Computed values

According to GGA-PBEsol, CoPtAgAl3 in P4mm (on the lattice of CoPtNiAl3) has a net magnetic moment μ of 0.08 μ_B/atom.

According to r²SCAN+U, orthorhombic Fe2O3 (iron sesquioxide) in I212121 has a ρ_calc of 4.83 g/cm^3 and a formation energy with respect to competing phases of 43 meV/atom. In experiments on Fe2O3 (trigonal, R-3c), the density is 5240 kg/m³ (293 K).

At the GGA-PBE level, orthorhombic FeO(OH) (iron(III) oxide-hydroxide) in P212121 shows a ΔE_f of -1.15 eV atom⁻¹. Experiment gives FeO(OH) (goethite (α), Pnma) a formation enthalpy of -559.3 kJ/mol (298 K).

At the r²SCAN level, hexagonal GdNiAs in P63/mmc shows a shear modulus of 54.6 GPa and a Young's modulus of 141 GPa.

According to r²SCAN+U, CaLa8Mn7O24 in P-1 has a maximum local magnetic moment of 3.87 μ_B, a magnetization of 0.63 T and a FM stabilisation energy against the most favourable competing order of 29 meV per magnetic atom.

According to PBEsol with the coupling to phonons, tetragonal RbRh2Sb2 in I4/mmm has a linear specific heat coefficient of 5.21 mJ/(mol K²).

At the GW (G0W0 from PBE) level, trigonal ordered Sc0.5Ga0.5N in P3m1 shows a calculated smallest direct gap of 3.445 eV.

According to r²SCAN, orthorhombic LaBN2 in Cmc21 has a net magnetic moment μ of 0.00 μ_B/atom.

At the rSCAN level, zincblende aluminum monophosphide in F-43m (under an applied pressure of 6 GPa) shows a calculated band gap of 1.80 eV. Experiment gives AlP (F-43m) at ambient pressure a band gap of 2.45 eV (300 K).

According to r²SCAN+D4, monoclinic HfSeS2 in Pm has a m_e* of 0.28 m_0.

According to GFN1-xTB (tight binding), AlAs (aluminium arsenide) (uniaxial [001] strain of +4.5%, laterally clamped) has a minimum optical phonon frequency ω_min at the Γ point (imaginary modes negative) of 309.0 1/cm.

According to r²SCAN with independent particles and HSE06's gap, where absorption reaches 1 per μm, Mg3P2 in Ia-3 (remark: 0.64 eV above the gap) has an optical absorption edge taken at α = 1 μm⁻¹ of 2.89 eV.

At the r²SCAN level, orthorhombic LuOsSi in Pnma shows a calculated band gap of 0.00 eV.

According to r²SCAN, Ba3ErRhO6 in R-3c has an area-averaged γ of the equilibrium crystal shape (ECS) of 1.01 J m⁻², a surface area fraction of the dominant form on the equilibrium crystal shape of 55 %, a flatness of the minimum-surface-energy crystal shape of 1, an elongation of the Wulff polyhedron of 1.66, a Wadell sphericity of the Wulff polyhedron of 0.91 and a nanoparticle formation energy (size 5 nm) of -2.656 eV atom⁻¹.

At the PET-OMAD-S (machine-learned potential) level, tetragonal B3As2Sb in I-4m2 shows a C44 of 104.0 GPa, a Voigt-Reuss-Hill Poisson ratio ν_VRH of 0.204, a calculated Vickers hardness (empirical relation) of 13.38 GPa, a longitudinal wave speed c_L in a polycrystal of 6.509 km s⁻¹, a transverse elastic wave velocity in the polycrystal of 3.968 km s⁻¹ and a θ_D^el of 529.7 K.

At the r²SCAN level, tetragonal Al2GaP2As in I-4m2 (remark: doubtful) shows a m_e* of 0.34 m_0.

At the r²SCAN level, tetragonal ZrTlGeTe in P4/nmm shows a ρ_calc of 8.39 g/cm^3, a formation energy with respect to competing phases of 21 meV/atom, a cohesive energy E_c of 4.15 eV atom⁻¹ and a N(E_F) of 0.32 per eV per atom.

At the GW (G0W0 from PBEsol) level, NaCl-type calcium monoselenide shows a calculated band gap of 3.54 eV. Experiment gives it a band gap of 3.85 eV (NaCl structure, 2 K, indirect, X-Gamma).

According to r²SCAN+D3, rhombohedral HgTaS2 in R-3m has a net magnetic moment μ of 0.00 μ_B/atom.

According to GGA-PBEsol, TiNb2C3 in P-3m1 has a minimum optical phonon frequency ω_min at the Γ point (imaginary modes negative) of 136.6 1/cm.

At the GGA-PBE level, rock-salt NbC in Fm-3m shows a bulk modulus B_0 of 302 GPa. In the lab, NbC (Fm-3m) shows a bulk modulus of 320 GPa (298 K, isothermal).

At the r²SCAN+D4 level, LiH in P63/mmc shows a calculated band gap of 2.32 eV.

According to GGA-PBEsol, hexagonal Li2NiSi in P63/mmc has a volume per atom of 13.4 A^3/atom.

According to HSE06, Cs2UO4 in I4/mmm has a calculated band gap of 3.65 eV.

At the GGA-PBEsol level, a neutral V_Li center (5-fold site) in hexagonal Li8TiO6 in P63cm (simulation box of 30 atoms) shows an average outward relaxation of the first-neighbor shell around the defect of 0.052 angstrom and a largest displacement of a host atom of 0.256 angstrom.

At the r²SCAN level, a two-dimensional crystal of ZrSnS2Se2 shows a work function φ of 6.19 eV.

At the GGA-PBEsol level, PtSeTe in P3m1 shows a lattice constant a of 3.914 angstrom, a lattice constant c of 4.932 angstrom, a ρ_calc of 10.19 g/cm^3, an average nearest-neighbor distance of 2.599 angstrom and a shortest interatomic distance of 2.576 angstrom.

At the r²SCAN, quasi-harmonic to first order level, orthorhombic Cu2Si3P5 in Imm2 shows a mean linear thermal expansion coefficient at 300 K from r2SCAN of 5.3 10⁻⁶/K, a r²SCAN mean coefficient of linear thermal expansion (CLTE) between 300 and 1000 K of 6.5 10⁻⁶/K, a Grüneisen γ (300 K, r²SCAN) of 0.83 and an isochoric temperature derivative of pressure at 300 K from r2SCAN of 1.61 MPa/K.

According to GGA-PBEsol, monoclinic SnGe2N4 in P21/m (remark: doubtful) has an ε_s of 13.1.

At the r²SCAN+rVV10 level, rhombohedral K2Sn2O3 shows a volume per atom of 20.7 A^3/atom. Measurements on it find a volume of 21.28 Å³/atom (diffraction).

According to GGA-PBEsol, hcp Ca in P63/mmc (started as Cmcm) has a volume per atom of 40.8 A^3/atom. In experiments on Ca (Fm-3m), the volume is 43.34 Å³/atom (diffraction).

According to r²SCAN+rVV10, orthorhombic RbCuThTe3 in Cmcm has a ρ_calc of 6.21 g/cm^3, a formation energy with respect to competing phases of -27 meV/atom and a cohesive energy E_c of 4.30 eV atom⁻¹.